Calculated properties

At the PBEsol level, BeZnS2 (P3m1) (-1% strain applied along the [0001] axis) shows a calculated band gap of 2.99 eV.
According to PBEsol, antifluorite Be2C ((001)-plane biaxial strain: +1.6%, cell clamped out of plane) has a calculated band gap of 0.84 eV.
At the revPBE level, C11b Ti2Pd (+1.5% isotropic strain within the (001) plane) shows a calculated band gap of 0.00 eV.
At the GW (G0W0 from r²SCAN) level, NaNbO3 (R3c) shows a calculated band gap of 4.63 eV. When NaNbO3 (Pbcm) is measured, the band gap is 3.4 eV (photoconductivity).
At the LDA level, a 2D sheet of WSe2 shows a calculated band gap of 1.68 eV.
At the LDA level, LiPd2Sn (Fm-3m) (with the lattice vectors of ScPd2Sn) shows a calculated band gap of 0.00 eV.
According to HSE06, RbBi5Te8 (C2/m) has a calculated band gap of 1.18 eV.
At the r2SCAN level, LiBO2 (P21/c) shows a calculated band gap of 6.20 eV. When it is measured, the optical gap is 7.56 eV (vacuum-UV transmission cutoff).
According to GW (G0W0 from PBE), wurtzite ZnO has a calculated band gap of 2.04 eV. When ZnO (P63mc) is measured, the band gap is 3.3 eV (298 K).
At the PBE level, CsCl-type NiBe shows a calculated band gap of 0.00 eV.
At the r2SCAN level, a (10-10)-oriented Ni2P surface (P-62m) (20.1 Å thick) shows a calculated band gap of 0.00 eV. As measured, bulk Ni2P (P-62m) has a band gap of 0 eV (metallic, no gap).
At the PBE+D3(BJ) level, NaAg3Cl4 (Pm-3m) shows a calculated band gap of 0.98 eV.
At the LAK level, ordered Hf0.25Zr0.25Ti0.5O2 (C222) shows a calculated band gap of 2.83 eV.
At the r²SCAN+rVV10 level, Mn(NH3)2Br2 (C2/m) shows a calculated band gap of 2.96 eV.
According to r²SCAN+D3(BJ), ordered Li2Te0.25S0.75 (Pm-3m) has a calculated band gap of 2.97 eV.
According to HSE06, CsWF7 (R3) has a calculated band gap of 6.44 eV.
At the HSE06 level, BiCl2F (Pnma) shows a calculated band gap of 4.01 eV.
At the r²SCANh level, CsLiS (P63/mmc) shows a calculated band gap of 3.48 eV.
At the AM05 level, Ni12Al2BiSb (Fmm2) shows a calculated band gap of 0.00 eV.
According to PW91, VTiNbN3 (I4mm) has a calculated band gap of 0.00 eV.
According to HSE06@PBE, KPt2S3 (R-3m) has a calculated band gap of 2.12 eV.
According to HSE06, KTlF4 (P3121) has a calculated band gap of 4.58 eV.
At the r2SCAN level, LiPtAg (F-43m) shows a calculated band gap of 0.00 eV.
According to MS2, ordered Cs0.25Na0.75I (Pm-3m) has a calculated band gap of 3.64 eV.